DFT results

rhombohedral KYS₂ (space group R3̄m), +0.75% biaxial strain parallel to (0001)
functional: PBEsol
elastic stiffness c33: 74.14 GPa
elastic stiffness c44: 28.39 GPa
average in-plane normal stress (+ tensile, − compressive): 0.776 GPa
Poisson's ratio (Voigt–Reuss–Hill average): 0.232
polycrystalline longitudinal sound velocity: 5.184 km/s
transverse elastic wave velocity in the polycrystal: 3.065 km/s

trigonal MgBe₂As₂ (space group P3̄m1)
functional: LDA
elastic stiffness c33: 166.7 GPa
elastic stiffness c44: 31.83 GPa
Poisson's ratio (Voigt–Reuss–Hill average): 0.253
polycrystalline longitudinal sound velocity: 6.034 km/s
transverse elastic wave velocity in the polycrystal: 3.468 km/s
Debye temperature from elastic constants: 461.6 K

wurtzite CdSe
functional: PBEsol
elastic stiffness c33: 82.38 GPa
elastic stiffness c44: 12.69 GPa
Poisson's ratio (Voigt–Reuss–Hill average): 0.370
polycrystalline longitudinal sound velocity: 3.576 km/s
transverse elastic wave velocity in the polycrystal: 1.623 km/s
Debye temperature from elastic constants: 178.8 K
observed: C33 81.7 GPa (hexagonal, 298 K, ultrasound), C44 13 GPa (hexagonal, 298 K, ultrasound), Poisson's ratio 0.38 (polycrystal, 295 K, from pulse-echo speeds of sound), longitudinal speed of sound 3.57 km/s (single crystal, low temperature, resonant Brillouin scattering), transverse speed of sound 1540 m/s (hexagonal, class 6mm, piezoelectrically stiffened shear mode v4D), Debye temperature 180 K

Al2BAs3 (space group P3m1)
functional: PBEsol
elastic stiffness c33: 193.0 GPa
elastic stiffness c44: 40.06 GPa
Poisson's ratio (Voigt–Reuss–Hill average): 0.260
hardness (Vickers, empirical estimate): 7.101 GPa
polycrystalline longitudinal sound velocity: 5.985 km/s
transverse elastic wave velocity in the polycrystal: 3.411 km/s

RuO2 (space group P42/mnm)
functional: PBEsol
elastic stiffness c33: 580.0 GPa
elastic stiffness c44: 115.3 GPa
Γ-point frequency of the computational cell's topmost phonon branch: 716.1 cm^-1
Poisson's ratio (Voigt–Reuss–Hill average): 0.347

trigonal LaCd₂Ge₂ (space group P3̄m1)
functional: PBEsol
elastic stiffness c33: 94.59 GPa
elastic stiffness c44: 13.30 GPa
directionally averaged bare plasma frequency: 4.669 eV
intraband plasma frequency ω_p (E ∥ ab): 4.579 eV
Drude ħω_p (c-axis component): 4.846 eV
ρ_0λ averaged over transport directions: 15.42 10⁻¹⁶ Ω m²